Compound	Symmetry	lab value	Method	Result
zinc-blende BP	F-43m	shear modulus = 157 GPa (polycrystal, derived from nanoindentation modulus and X-ray bulk modulus), Young's modulus = 324 GPa	r2SCAN+rVV10	elastic shear modulus 174 GPa; Young's modulus 390 GPa
Co1 Ni3 Se4	P-43m, No. 215	-	r2SCAN meta-GGA	elastic shear modulus 23.4 GPa; Young's modulus 61.2 GPa; Poisson's ratio ν 0.30; mass density 6.14 g/cc; bulk modulus of elasticity 52.2 GPa; universal anisotropy 0.05
RhSn4	P3121	-	r2SCAN meta-GGA	elastic shear modulus 39.8 GPa; Young's modulus 103 GPa; Poisson's ratio ν 0.29; mass density 8.23 g/cc; bulk modulus of elasticity 80.4 GPa; universal anisotropy 0.37
Lu3BC3	Cmcm	-	r2SCAN meta-GGA	elastic shear modulus 60.5 GPa; Young's modulus 157 GPa; Poisson's ratio ν 0.30; mass density 9.81 g/cc; bulk modulus of elasticity 131 GPa; universal anisotropy 2.7